First-principles data

HfGePo$_{2}$Te$_{2}$ in Cm, #8 by vdW-DF-cx => mean atomic volume 30 Å3/atom
Si3Ge3N8 in Cc by SevenNet-l3i5 (machine-learned potential) => mean atomic volume 12 Å3/atom
CuWO4 in P-1 by DFT (PBE) => mean atomic volume 12 Å3/atom; vs measured: volume 11.02 Å³/atom (diffraction)
Pt$_{2}$Te$_{3}$Se in P$\bar{3}$m1, #164 by r²SCAN+rVV10 => mean atomic volume 24 Å3/atom
WV2Ru in Fm-3m by DFT (PBE) => mean atomic volume 14 Å3/atom
B1 niobium carbide, at 1.5 GPa by r2SCAN meta-GGA => mean atomic volume 11 Å3/atom; vs measured: NbC (Fm-3m) at ambient pressure: volume 11.16 Å³/atom (diffraction)
Sn4SbAs3 in Pm-3m by DFT (PBE) => mean atomic volume 26 Å3/atom
SnInNb$_{6}$ in Pm$\bar{3}$, #200 by MS2 => mean atomic volume 18 Å3/atom
SrAgBi in P63/mmc by r²SCAN+rVV10 => mean atomic volume 30 Å3/atom; vs measured: volume 29.10 Å³/atom (diffraction)
PbAu$_{4}$SiP$_{4}$ in Amm2, #38 by DFT (PBEsol) => mean atomic volume 20 Å3/atom
NbLiNa$_{2}$O$_{4}$ in P2/c, #13 by r2SCAN meta-GGA => mean atomic volume 11 Å3/atom
γ-magnesium silver antimonide by DFT (PBEsol) => mean atomic volume 23 Å3/atom; vs measured: MgAgSb (I-4c2): volume 22.27 Å³/atom (diffraction)